{"compound": "Ag2In2Te3Se", "space_group": "No. 5", "method": "r²SCAN and r²SCAN+rVV10", "maximum polar LO phonon wavenumber [cm^-1]": 209}
{"compound": "BaMg2As2", "space_group": "Fddd", "system": "on the lattice of BaMg2P2", "method": "DFT (r2SCAN)", "average distance from each atom to its closest neighbor [Å]": 2.673, "mean bond length between the As site and its 4 nearest neighbours [Å]": 2.584}
{"compound": "Hf2InC (hafnium indium carbide)", "space_group": "No. 160", "method": "DFT (r2SCAN)", "average atomic basin volume of hafnium from Bader analysis [Å³]": 14.5, "average atomic basin volume of indium from Bader analysis [Å³]": 27.4, "average atomic basin volume of carbon from Bader analysis [Å³]": 14.0}
{"compound": "Ta2S3", "space_group": "No. 182", "method": "DFT (r2SCAN)", "percent expansion of the a axis for 1% volume expansion": 0.32, "Δc/c0 in percent at a ΔV/V0 of 1%": 0.36}
{"compound": "rhombohedral YOF", "space_group": "R-3m", "system": "(0001) surface", "method": "r²SCAN+rVV10", "surface energy per unit area [J/m^2]": 0.68}
{"compound": "SrIrF6", "space_group": "No. 12", "method": "r²SCAN shifted to the HSE06 gap", "calculated absorption threshold measured from the band-gap energy [eV]": 0.09, "E_onset (direct absorption, α = 10/μm) [eV]": 2.38, "α at 589 nm (direct transitions only) [per μm]": 0.00, "ideal solar conversion efficiency of a 0.5 micron thick PV cell without phonon-assisted absorption [%]": 6.4}
{"compound": "NiRuSb6", "space_group": "C2/m", "method": "DFT (r2SCAN)", "electric field gradient Vzz at Ni [×10²¹ V/m²]": -2.11, "EFG asymmetry (Ni)": 0.46, "absolute value of the nuclear quadrupole coupling constant of nickel [MHz]": 8.25, "position of the highest-frequency peak in the nickel NQR spectrum [MHz]": 4.27, "electric field gradient Vzz at Ru [×10²¹ V/m²]": -2.41, "EFG asymmetry (Ru)": 0.06}
{"compound": "BaRu2O6", "space_group": "No. 55", "method": "DFT (r2SCAN)", "heat of formation [eV atom⁻¹]": -1.60}
{"compound": "Ni5PtZn2", "space_group": "No. 65", "method": "DFT (r2SCAN)", "heat of formation [eV atom⁻¹]": -0.17}
{"compound": "As (arsenic)", "space_group": "No. 164", "method": "r²SCAN+rVV10", "daylight transmittance of a 10 nm film [%]": 48, "energy width ΔE of the hyperbolic window [eV]": 0.02, "average interband contribution to Im(ε) in the 800–2500 nm range": 0.13}
{"compound": "Ag5Al4", "space_group": "No. 139", "method": "DFT (r2SCAN)", "N(EF) [per eV per atom]": 0.33}
{"compound": "gamma-nitrogen", "system": "at 1 GPa", "method": "DFT (LDA)", "calculated bandgap [eV]": 6.22, "measured": "N2 (Pa-3): optical gap 8.5 eV (film, 6 K, VUV absorption)"}